Calculated properties

* FePb on top of a-Al2O3: r2SCAN meta-GGA (remark: a learned potential made the glass) work function of the metal surface exposed by separating the interface 3.921 eV, work per unit area to separate the interface without relaxation 0.237 J m-2
* monoclinic Sc2Ta2N [C2/m, #12]: r2SCAN meta-GGA largest atomic magnetic moment 0.65 Bohr magnetons, magnetisation μ0M 0.00 T, magnitude of the spin polarisation P at the Fermi energy 0.00 %, lowest energy among non-FM spin configurations, referenced to FM -11 meV per magnetic atom
* half-Heusler HfCoSb [F-43m], N on Sb's site, in the growth that favours it most: r2SCAN with HSE06 band edges (remark: further charges may be stable) formation energy in the +4 charge state with the Fermi level at the valence band maximum 6.21 eV, formation energy in the +2 charge state with the Fermi level at the valence band maximum 5.97 eV, formation energy in the +1 charge state with the Fermi level at the valence band maximum 6.29 eV, formation energy in the 0 charge state with the Fermi level at the valence band maximum 6.65 eV, formation energy in the -1 charge state with the Fermi level at the valence band maximum 6.88 eV, formation energy in the -2 charge state with the Fermi level at the valence band maximum 7.73 eV
* monoclinic Ag3AlSn [P2_1/m, #11]: r2SCAN meta-GGA theoretical band gap Eg 0.00 eV
* hexagonal Hf3Ni2PdAl3 [P-62m, #189]: r2SCAN meta-GGA 3p orbital population per Al atom (occupied states) 2.4, band center ε_3p − EF of occupied Al states -3.15 eV
* ScHf2Ge3 [Pnma], (001) surface: r2SCAN meta-GGA vacuum work function 3.86 eV
* orthorhombic Sr6IrGa [Amm2, #38]: r2SCAN meta-GGA 5d orbital population per Ir atom (occupied states) 8.6, band center ε_5d − EF of occupied Ir states -2.27 eV, 4s orbital population per Ga atom (occupied states) 1.6, band center ε_4s − EF of occupied Ga states -6.23 eV, 4p orbital population per Ga atom (occupied states) 2.8, band center ε_4p − EF of occupied Ga states -2.30 eV
* trigonal Rb2GdScS4 [P-3m1, #164]: r2SCAN+rVV10 in-plane (ab) hole effective mass 0.75 m₀, c-axis hole mass mh,c 25 m₀
* orthorhombic CaGa2Te4 [Cccm, #66]: DD-r2SCANH with spin-orbit coupling bandgap difference (lowest direct − fundamental, DD-r2SCANH) 0.27 eV
* tetragonal SrS3 (strontium trisulfide) [P-42_1m, #113]: r2SCAN meta-GGA RMS displacement per Cartesian direction of S atoms at 0 K 5.6 pm, RMS displacement per Cartesian direction of S atoms at 300 K 10.8 pm, RMS displacement per Cartesian direction of Sr atoms at 0 K 4.9 pm, RMS displacement per Cartesian direction of Sr atoms at 300 K 12.0 pm
* orthorhombic Mg3WN4 [Pmn2_1, #31], cobalt incorporated on the magnesium sublattice (Co_Mg), site 4b at 0.25 0.33 0.5: DD-RSH-CAM ε(+/0) − Ev 1.23 eV, donor ionization energy (+/0) 4.34 eV, acceptor ionization energy (0/−) 5.28 eV, Ec − ε(0/−) 0.29 eV
* rhombohedral ZnAl10O16 [R3m, #160], at 300 K: r2SCAN meta-GGA κ_lat (a axis) 22 W/m·K, κ_lat (b axis) 22 W/m·K, κL,c 22 W/m·K
* (001)-oriented tetragonal Y3ScIn12 surface [P4/mmm, #123], outermost layer ScIn, subsurface 2 In and, on the other side, outermost layer 2 In, subsurface YIn, 2 In, YIn, 2 In and YIn: r2SCAN meta-GGA surface energy averaged over both terminations 0.84 J m-2, mean tensile surface stress averaged over in-plane directions 1.7 N/m
* cubic VFe14Al [Pm-3m, #221]: r2SCAN meta-GGA V/N 11.8 Å³ per atom
* cubic Gd4PdGa12 [Im-3m, #229]: r2SCAN meta-GGA rigidity modulus 59 GPa, Young modulus 144 GPa
* orthorhombic TiHf2VO8 [C222, #21], +2% biaxial strain in the (100) plane: HSE12 net spin moment 0.08 μB/atom
* Pd5Zn4Al [P4/mmm]: HSE06 hybrid DFT (remark: doubtful: it includes the strain energy of another functional's geometry) formation enthalpy -0.79 eV atom⁻¹
* TiN(100)/LaN(100) interface: r2SCAN+rVV10 (remark: this method failed a lab check: work of separation) work per unit area to separate the interface into two free surfaces 1.05 J m-2
* 2H-molybdenum sulfide selenide [P6_3mc, #186], nitrogen incorporated on the sulfur sublattice (N_S): r2SCAN+rVV10 with HSE06 band edges number of unpaired electrons (q = 0) 1, number of unpaired electrons (q = -1) 0.00
* tetragonal Ru2Ir3Zn [P4/mmm, #123]: PET-OMAD-S (machine-learned potential) V/N 13.7 Å³ per atom
* Hf3Y on amorphous HfSiO4: r2SCAN with HSE06 band edges (remark: a learned potential made the glass; doubtful) φBp 5.077 eV
* Pd3Te2 [Cmcm]: PBEsol+SOC superconducting energy gap 0.41 meV, relative spread of the superconducting gap 44 %, London penetration depth λL 58 nm, coherence length in the superconducting state 150 nm, phonon-enhanced Sommerfeld coefficient 11 mJ/(K² mol of formula units), sum of the spin-up and spin-down DOS at the Fermi energy 0.57 per eV per atom
* delta′-dititanium nitride: HSE12s V/N 12.3 Å³ per atom; vs experiment: volume = 12.58 Å³/atom (diffraction)
* tetragonal FeGe2 (iron digermanide) [P4_2/mnm, #136]: r2SCAN meta-GGA formation enthalpy 0.17 eV atom⁻¹